Calculated properties

Compound; Space group; Case; Functional; Remark; Result; observed
monoclinic Tl2ScNpSe4; #10; -; r²SCAN+rVV10; -; "electron mass (along b) 0.69 m_e; electron mass (along a) 0.71 m_e; electron mass (normal to the ab plane) 6.8 m_e"; -
monoclinic Rb2U2O7; #14; p-type carriers; HSE06 + SOC; -; "highest power factor over relaxation time (300 K) 6.4 ×10¹⁰ W/(m K² s); highest power factor over relaxation time (600 K) 11 ×10¹⁰ W/(m K² s); highest power factor over relaxation time (900 K) 13 ×10¹⁰ W/(m K² s)"; -
hcp Zn; P63/mmc; -; SCAN; -; volume 14.2 Å³/atom; volume 15.21 Å³/atom (diffraction)
Ca2LaSbO6; P21/c; -; r²SCANh; -; net magnetic moment 0.00 μB/atom; -
BSi2As; I-42d; +1.5% biaxial strain in the (001) plane, other dimensions held; r2SCAN; -; lowest optical phonon at the zone centre (negative if imaginary) 159.0 cm⁻¹; -
tetragonal La4BiSe3; #139; -; r²SCAN+rVV10; -; "band centre from the Fermi level (filled shells, Bi 6p) -2.64 eV; electrons per atom (filled shells, Se 4p) 4.5; band centre from the Fermi level (filled shells, Se 4p) -4.35 eV"; -
K2NaIrO6; Fm-3m; -; r2SCAN; -; formation energy -1.12 eV/atom; -
BiInO3; R3c; -; r2SCAN; -; volume 14.5 Å³/atom; BiInO3 (Pna21): volume 13.99 Å³/atom (diffraction)
orthorhombic PbZn2(BO3)2; #56; -; HSE06; -; "calculated least direct gap 5.11 eV; calculated band gap with spin-orbit coupling 4.88 eV; calculated least direct gap with spin-orbit coupling 4.92 eV"; -
Nb2WMo8; C2/m; -; PBEsol; -; elastic Debye temperature 437.3 K; -
tetragonal WPd3In2; #123; -; HSE06; -; lowest optical phonon at the zone centre (negative if imaginary) 64.65 cm⁻¹; -
film of C2/m AlWO4(20-1) on Pm-3m BaSnO3(110); -; -; r²SCAN+rVV10; -; "work of separation 0.752 J/m²; shortest distance across 1.82 Å; interface dipole 1.11 eV"; -
tetragonal HfRh4Ga3; #123; -; r2SCAN; metallic, and in good metals electrons carry most of the heat; "bulk over shear modulus 2.88; longitudinal sound speed 5.14 km/s; transverse sound speed 2.50 km/s; mean sound speed 2.81 km/s; Debye temperature 344 K; minimum lattice thermal conductivity 0.95 W/(m K)"; -
NiAs-type MgTe; P63/mmc; -; r²SCAN+rVV10; -; "vibrational free energy (50 K) 25 meV/atom; vibrational free energy (100 K) 20 meV/atom; vibrational free energy (200 K) -2 meV/atom; vibrational free energy (298 K) -37 meV/atom; vibrational free energy (600 K) -185 meV/atom; vibrational free energy (1000 K) -441 meV/atom"; -
double perovskite La2ZnRhO6; -; -; r2SCAN; -; volume 12.5 Å³/atom; volume 12.50 Å³/atom (diffraction)
(20-21)-oriented hexagonal LaPdCd surface; #189; -; r2SCAN; -; surface energy 0.98 J/m2; -